Calculated properties

We ran HSE06 hybrid DFT on BaTiN2 (barium titanium nitride) (P4/nmm) and found that its computed min. direct gap is 1.97 eV and its computed band gap in the presence of spin-orbit coupling is 1.71 eV.
We ran HSE06 hybrid DFT on K2B12H12 (Fm-3) and found that its computed min. direct gap is 6.90 eV and its computed band gap in the presence of spin-orbit coupling is 6.82 eV.
When SnGe2TeSe2 (Cmc2_1) is calculated with r²SCAN+rVV10, the computed min. direct gap is 0.69 eV and the computed band gap in the presence of spin-orbit coupling is 0.52 eV.
We ran r2SCAN meta-GGA on Ba4Ge3S9Cl2 (P63) and found that its computed min. direct gap is 3.12 eV. As measured, it has a band gap of 2.91 eV (hexagonal).
We ran HSE06 hybrid DFT on Ba3AlN3 (C2/m) and found that its computed min. direct gap is 1.95 eV.
We ran r²SCAN+rVV10 on BiScSe3 (P21/m) and found that its computed min. direct gap is 1.71 eV.
When Tl2BiSc5Te10 (thallium bismuth scandium telluride) (C2/m) is calculated with HSE06 hybrid DFT, the computed min. direct gap is 1.09 eV, the computed band gap in the presence of spin-orbit coupling is 0.78 eV, the ρ is 5.88 g/cm3 and the energy above the convex hull of competing phases is 13 meV atom⁻¹.
We ran HSE06 hybrid DFT on ThGeO4 (I41/amd) and found that its computed min. direct gap is 6.00 eV, its computed band gap in the presence of spin-orbit coupling is 5.73 eV and its computed SOC-corrected minimum direct gap is 5.77 eV.
We ran r²SCAN+rVV10 on C16H18N2O3S (P-1) and found that its computed min. direct gap is 2.67 eV.
When SrGa4Te7 (strontium gallium telluride) (Pmn2_1) is calculated with HSE06 hybrid DFT, the computed min. direct gap is 1.87 eV, the computed band gap in the presence of spin-orbit coupling is 1.64 eV and the computed SOC-corrected minimum direct gap is 1.65 eV.
We ran HSE06 hybrid DFT on Ta2O3(SeO3)2 (P2_1/c) and found that its computed min. direct gap is 4.71 eV, its computed band gap in the presence of spin-orbit coupling is 4.58 eV and its computed SOC-corrected minimum direct gap is 4.60 eV.
We ran r²SCANh on NaCaHf2Ta4O12 (Pmmm) and found that its computed min. direct gap is 1.36 eV, its ρ is 9.09 g/cm3 and its energy above the convex hull of competing phases is 11 meV atom⁻¹.
We ran HSE06 hybrid DFT on Sr2CoMnSi2O10 (P-1) and found that its computed min. direct gap is 2.05 eV.
We ran r²SCAN+rVV10 on C10H10Ag3N3O12S2 (Pc) and found that its computed min. direct gap is 2.85 eV.
When CuAl2AsSe2 (I-4m2) is calculated with HSE06 hybrid DFT, the computed min. direct gap is 1.83 eV and the computed band gap in the presence of spin-orbit coupling is 1.80 eV.
We ran HSE06 hybrid DFT on Tl2GeCl6 (Fm-3m) and found that its computed min. direct gap is 3.14 eV and its computed band gap in the presence of spin-orbit coupling is 2.72 eV.
We ran HSE06 hybrid DFT on LiPbLaSe3 (lithium lead lanthanum selenide) (P2_1/m) and found that its computed min. direct gap is 2.31 eV, its computed band gap in the presence of spin-orbit coupling is 2.07 eV and its computed SOC-corrected minimum direct gap is 2.12 eV.
When Cs2AgBiBr6 (Fm-3m) (on the r2SCAN+rVV10 structure) is calculated with DD-RSH-CAM with spin-orbit coupling, the computed min. direct gap is 3.35 eV. Experimentally, Cs2AgBiBr6 (Fm-3m) has a smallest direct gap of 2.5 eV (film, optical absorption).
We ran r2SCAN meta-GGA on ZnHfF6 (zinc hafnium fluoride) (R-3) and found that its computed min. direct gap is 7.43 eV and its computed band gap in the presence of spin-orbit coupling is 6.87 eV.
We ran HSE06 hybrid DFT on BaSrTa2O7 (barium strontium tantalum oxide) (Immm) and found that its computed min. direct gap is 4.21 eV.
We ran HSE06 hybrid DFT on monoclinic Li3VF6 and found that its computed min. direct gap is 3.64 eV.
When Tl3VCl6 (P21/c) is calculated with HSE06 hybrid DFT, the computed min. direct gap is 2.57 eV and the computed band gap in the presence of spin-orbit coupling is 2.55 eV.
We ran r²SCAN+rVV10 on α-HgI2 (P4_2/nmc) and found that its computed min. direct gap is 1.46 eV and its computed band gap in the presence of spin-orbit coupling is 1.17 eV. When it is measured, the band gap is 2.1 eV (red tetragonal, 300 K).
We ran HSE06 hybrid DFT on CaFeGaO4 (calcium iron gallium oxide) (Cmcm) and found that its computed min. direct gap is 4.14 eV.